Simulation summary

crystal & symmetry & method & remark & result & experimental value \\
\hline
mullite-type Bi2Fe2Ga2O9 & - & hybrid DFT (HSE06) & - & electronic permittivity 4.49; refractive index 2.12; birefringence 0.033; reflectance below the gap 0.129; electronic polarisability 25.9 Å³ per formula unit & - \\
CsCa(CO3)F & P-62m, hexagonal & DFT (r2SCAN) & - & electronic permittivity 2.50; ionic permittivity 4.07; refractive index 1.58; birefringence 0.104; reflectance below the gap 0.050; electronic polarisability 8.98 Å³ per formula unit & - \\
hexagonal lanthanum(III) hydroxide & - & DFT (r2SCAN) & - & electronic permittivity 3.17; refractive index 1.78; birefringence 0.061; reflectance below the gap 0.079; electronic polarisability 7.15 Å³ per formula unit; highest polar longitudinal frequency 3799 cm-1 & refractive index 1.76 (at 589 nm, only one index listed) \\
Bi2MgHfO6 & R3, rhombohedral & hybrid DFT (HSE06) & - & electronic permittivity 4.91; refractive index 2.22; birefringence 0.046; reflectance below the gap 0.143; electronic polarisability 18.3 Å³ per formula unit & - \\
VOF2 & P1 & r2SCAN+U and HSE06 & - & electronic permittivity 3.35; ionic permittivity 5.98; refractive index 1.83; birefringence 0.230; reflectance below the gap 0.086; electronic polarisability 5.23 Å³ per formula unit & - \\
In3(PO4)2 & I-43d & DFT (r2SCAN) & - & electronic permittivity 3.73; ionic permittivity 19.9; refractive index 1.93; birefringence 0.000; reflectance below the gap 0.101; electronic polarisability 19.8 Å³ per formula unit & - \\
tellurium dioxide & P-1, triclinic & hybrid DFT (HSE06) & - & electronic permittivity 4.62; refractive index 2.15; birefringence 0.375; reflectance below the gap 0.133; electronic polarisability 5.89 Å³ per formula unit & TeO2 (alpha, tetragonal paratellurite, P41212): electronic permittivity 5.38 (single crystal, along c, 300 K, FT-IR reflectance); TeO2 (amorphous): refractive index 2.2 (at 589 nm); TeO2 (tellurite, Pbca): size of the birefringence 0.35 (single crystal, at 671 nm) \\
Bi6TiV2O16 & C2, monoclinic & hybrid DFT (HSE06) & - & electronic permittivity 5.11; refractive index 2.26; birefringence 0.066; reflectance below the gap 0.149; electronic polarisability 50.2 Å³ per formula unit & - \\
Zn(HSeO3)2·2H2O & P2_1/c, monoclinic & hybrid DFT (HSE06) & - & electronic permittivity 2.83; refractive index 1.68; birefringence 0.095; reflectance below the gap 0.065; electronic polarisability 15.6 Å³ per formula unit & - \\
CuPS4 & C2/c, monoclinic & hybrid DFT (HSE06) & - & electronic permittivity 5.70; refractive index 2.39; birefringence 1.028; reflectance below the gap 0.168; electronic polarisability 21.0 Å³ per formula unit & - \\
Y4MnOSe6 & P6_3mc, hexagonal & r2SCAN and PBEsol+U & - & electronic permittivity 9.14; ionic permittivity 14.9; refractive index 3.02; birefringence 0.038; reflectance below the gap 0.253; electronic polarisability 45.7 Å³ per formula unit & - \\
K2ThF6 & P-62m, hexagonal & hybrid DFT (HSE06) & - & electronic permittivity 2.19; refractive index 1.48; birefringence 0.032; reflectance below the gap 0.037; electronic polarisability 9.64 Å³ per formula unit & K2ThF6 (phase not stated): refractive index 1.463 (at 589 nm, least principal value) \\
wurtzite cadmium telluride & P6_3mc, hexagonal & r2SCAN and r2SCAN+rVV10 & - & electronic permittivity 7.27; ionic permittivity 2.83; refractive index 2.70; birefringence 0.020; reflectance below the gap 0.211; electronic polarisability 11.2 Å³ per formula unit & CdTe (F-43m): electronic permittivity 7.2 (optical dielectric constant), refractive index 2.6 (approximate) \\
Sr2CrTaO6 & I4/m, tetragonal & r2SCAN+U and HSE06 & - & electronic permittivity 4.43; ionic permittivity 17.0; refractive index 2.11; birefringence 0.010; reflectance below the gap 0.127; electronic polarisability 15.6 Å³ per formula unit & - \\
La4NiO8 & Cmmm, orthorhombic & r2SCAN+U & has imaginary modes & electronic permittivity 5.76; refractive index 2.40; birefringence 0.245; reflectance below the gap 0.170; electronic polarisability 26.3 Å³ per formula unit; highest polar longitudinal frequency 697 cm-1 & - \\
half-Heusler TiIrSb & - & hybrid DFT (HSE06) & - & electronic permittivity 14.7; refractive index 3.84; birefringence 0.000; reflectance below the gap 0.344; electronic polarisability 11.3 Å³ per formula unit & - \\
nickel indium sulfide & Imma, orthorhombic & r2SCAN and PBEsol+U & - & electronic permittivity 8.73; ionic permittivity 5.15; refractive index 2.95; birefringence 0.096; reflectance below the gap 0.244; electronic polarisability 25.2 Å³ per formula unit & - \\
Mg2Cd3TeS4 & I-4m2, tetragonal & r2SCAN and r2SCAN+rVV10 & - & electronic permittivity 5.18; ionic permittivity 3.09; refractive index 2.28; birefringence 0.044; reflectance below the gap 0.152; electronic polarisability 35.6 Å³ per formula unit & - \\
Al5As3Se3 & Pmm2, orthorhombic & DFT (r2SCAN) & - & electronic permittivity 6.66; ionic permittivity 2.43; refractive index 2.58; birefringence 0.027; reflectance below the gap 0.195; electronic polarisability 41.3 Å³ per formula unit & - \\
KZrVF7 & Pnna, orthorhombic & hybrid DFT (HSE06) & - & electronic permittivity 2.27; refractive index 1.51; birefringence 0.021; reflectance below the gap 0.041; electronic polarisability 9.99 Å³ per formula unit & - \\
BiPdTeO6 & P-31c & hybrid DFT (HSE06) & - & electronic permittivity 5.83; refractive index 2.42; birefringence 0.210; reflectance below the gap 0.172; electronic polarisability 17.8 Å³ per formula unit & - \\
Ga2SeS2 & Cc, monoclinic & DFT (r2SCAN) & - & electronic permittivity 5.79; ionic permittivity 3.85; refractive index 2.41; birefringence 0.085; reflectance below the gap 0.170; electronic polarisability 17.1 Å³ per formula unit & - \\
Tb2Ti2O7 & Fd-3m & DFT (r2SCAN) & - & electronic permittivity 5.44; refractive index 2.33; birefringence 0.000; reflectance below the gap 0.160; electronic polarisability 18.4 Å³ per formula unit & - \\
Sr2CaWO6 & Fm-3m, cubic & DFT (r2SCAN) & has imaginary modes & electronic permittivity 4.01; refractive index 2.00; birefringence 0.000; reflectance below the gap 0.111; electronic polarisability 16.9 Å³ per formula unit; highest polar longitudinal frequency 792 cm-1 & - \\